DFT results

RaSrCaFeS<sub>6</sub> (space group F-43m) | r²SCAN | calculated band gap 0.00 eV
SrHg<sub>2</sub>P<sub>2</sub> (space group P-3m1) | HSE | calculated band gap 0.00 eV
BaPbScNbO<sub>6</sub> (space group R3) | revTPSS | calculated band gap 2.89 eV
Ta4Nb3V (space group P4/mmm) | HSE | calculated band gap 0.00 eV
AcBiTe (space group I4/mmm) | HSE | calculated band gap 0.00 eV
Tl<sub>3</sub>TmSc<sub>2</sub>Te<sub>6</sub> (space group C2/m) | HSE (remark: 4f levels left out) | calculated band gap 0.67 eV
NaGdPo<sub>2</sub> (space group R-3m) | HSE | calculated band gap 1.51 eV
Ca<sub>3</sub>BeN<sub>2</sub>O (space group P4/mmm) | B3LYP | calculated band gap 2.80 eV
WSSe (space group P-3m1), under biaxial strain of -1.6% in the (0001) plane | GW (G0W0 from HSE06) | calculated band gap 1.46 eV [measured: WSSe (P3m1): optical gap 1.84 eV (film, 1 layer, photoluminescence band centre)]
Rb<sub>2</sub>Re<sub>3</sub>Se<sub>6</sub> (space group C2/c) | HSE | calculated band gap 1.84 eV
Ca<sub>2</sub>NiNb<sub>2</sub>O<sub>8</sub> (space group C2/c) | HSE | calculated band gap 4.45 eV
Mg<sub>2</sub>ZnGe<sub>2</sub>O<sub>7</sub> (space group P-42<sub>1</sub>m) | HSE | calculated band gap 4.14 eV
P4SeO7 (space group P-1), at 2 GPa | PBEsol+D3 | calculated band gap 2.95 eV
BaPa2N4 (space group Fd-3m) | HSE | calculated band gap 3.42 eV
ScNaTe2 (space group P-421m) | GW (G0W0 from r²SCAN) | calculated band gap 1.75 eV [measured: ScNaTe2 (R-3m): band gap 1.2 eV (powder, optical absorption)]
Cs3RbPb5Po(CO3)4F4 (space group R3m) | PBE0 | calculated band gap 3.04 eV
ScPS<sub>4</sub> (space group P2<sub>1</sub>/c) | HSE | calculated band gap 3.21 eV
LaTaN<sub>2</sub>O (space group Pmc2<sub>1</sub>) | GGA-PBEsol | calculated band gap 1.09 eV [measured: LaTaN2O (phase not stated): optical gap 2.0 eV (powder, diffuse reflectance onset)]
Na<sub>3</sub>PaF<sub>8</sub> (space group I4/mmm) | HSE | calculated band gap 6.63 eV
Ba<sub>2</sub>PtNi<sub>3</sub> (space group R-3m), +2% [0001] uniaxial strain | HSE | calculated band gap 0.00 eV
In<sub>7</sub>RhAs<sub>8</sub>S<sub>32</sub> (space group I-4) | HSE | calculated band gap 1.67 eV
Pd<sub>2</sub>F<sub>5</sub> (space group P-1) | HSE | calculated band gap 2.29 eV
fluorite-type PtSn<sub>2</sub>(311) slab, 9.7 Å thick layer | LDA | calculated band gap 0.00 eV
SrNiSeO<sub>6</sub> (space group P312), under an applied pressure of 4 GPa | SG4 | calculated band gap 1.17 eV
Ti<sub>2</sub>Fe<sub>3</sub>P<sub>2</sub> (space group R3m), same cell size and shape as Ti<sub>2</sub>Ru<sub>3</sub>P<sub>2</sub> | GGA-PBEsol | calculated band gap 0.61 eV
PbSnSeTe (space group Amm2), under biaxial strain of +1% in the (010) plane | r²SCAN+rVV10 (remark: doubtful: the gap is so narrow that the bands may be crossed or inverted) | calculated band gap 0.11 eV
Pb<sub>3</sub>Au<sub>2</sub>Hg<sub>2</sub>Sb<sub>4</sub> (space group P-3m1) | HSE | calculated band gap 0.00 eV
MgCu<sub>3</sub>Ga<sub>2</sub>(10-10) slab (space group P6<sub>3</sub>/mmc), 7.2 Å thick layer | HSE | calculated band gap 0.00 eV
Li<sub>3</sub>LaSm<sub>2</sub>Se<sub>6</sub> (space group C2/m) | HSE (remark: 4f levels left out) | calculated band gap 2.29 eV
Ce<sub>2</sub>AcUS<sub>8</sub> (space group Pmmm) | HSE | calculated band gap 1.36 eV
Nb<sub>2</sub>Rh<sub>2</sub>B<sub>3</sub> (space group Cmc2<sub>1</sub>) | r²SCAN | calculated band gap 0.00 eV
HfSiO<sub>4</sub> (space group F-43m) | HSE (remark: doubtful: two programs disagree under PBEsol) | calculated band gap 6.35 eV [measured: HfSiO4 (amorphous): band gap 6.0 eV]